NaSrAu₂P₂ (P-3m1, trigonal) was studied in PBEsol, where its phonon-limited resistivity at 300 K equals 17.7 μΩ cm. Within PBEsol, Ta (Im-3m, cubic) ((001) in-plane biaxial strain of +1%) is found to have a phonon-limited resistivity at 300 K of 13.0 μΩ cm. Experiment gives unstrained Ta (Im-3m) a resistivity of 12.5 μΩ cm. GaZr₂GeTe₂ (P-4m2, tetragonal) was studied in r2SCAN, where its phonon-limited resistivity at 300 K equals 24.0 μΩ cm. fluorite-type LuH2 (Fm-3m) (at 2 GPa) was studied in r2SCAN, where its phonon-limited resistivity at 300 K equals 13.4 μΩ cm. Experiment gives LuH2 (cubic fluorite, Fm-3m) at ambient pressure a resistivity of 9.3 μΩ cm (295 K, four-probe resistivity). LiMgRhAl (F-43m, cubic) was studied in r2SCAN, where its phonon-limited resistivity at 300 K equals 7.0 μΩ cm. NaIn (Fd-3m, cubic) ((001)-plane biaxial strain: +2.4%, cell clamped out of plane) was studied in r2SCAN (remark: doubtful), where its phonon-limited resistivity at 300 K equals 28.3 μΩ cm. ZrN (Fm-3m, cubic) (constrained to the TiN lattice) was studied in r2SCAN, where its phonon-limited resistivity at 300 K equals 5.9 μΩ cm. In experiments on unstrained ZrN (fcc, Fm-3m), the resistivity is 21 μΩ cm. YbNiPH (P4/nmm, tetragonal) was studied in PBEsol, where its phonon-limited resistivity at 300 K equals 20.1 μΩ cm. Li₂Al₅H (R-3m, rhombohedral) was studied in r2SCAN, where its phonon-limited resistivity at 300 K equals 8.1 μΩ cm. TaNb (Pm-3m, cubic) (constrained to the TaMo lattice) was studied in PBEsol, where its phonon-limited resistivity at 300 K equals 10.9 μΩ cm. Experiment gives unstrained Nb0.5Ta0.5 (alloy, Im-3m) a resistivity of 16.66 μΩ cm (300 K, drawn wire). Within PBEsol, WGeSi (I4mm, tetragonal) is found to have a phonon-limited resistivity at 300 K of 15.5 μΩ cm. Within r2SCAN, Ti₂Si (I4/mcm, tetragonal) is found to have a phonon-limited resistivity at 300 K of 26.4 μΩ cm. Within r2SCAN, NaCa₂N (P-3m1, trigonal) is found to have a phonon-limited resistivity at 300 K of 7.2 μΩ cm. NaNb₃B₈ (P6/mmm, hexagonal) was studied in r2SCAN, where its phonon-limited resistivity at 300 K equals 15.8 μΩ cm. AuIn2 (Fm-3m) (-3% biaxial strain in the (001) plane, other dimensions held) was studied in r2SCAN, where its phonon-limited resistivity at 300 K equals 5.8 μΩ cm. In experiments on unstrained AuIn2 (Fm-3m), the resistivity is 6.3 μΩ cm (273 K). LaGa₂ (P6/mmm, hexagonal) was studied in r2SCAN, where its phonon-limited resistivity at 300 K equals 53.5 μΩ cm.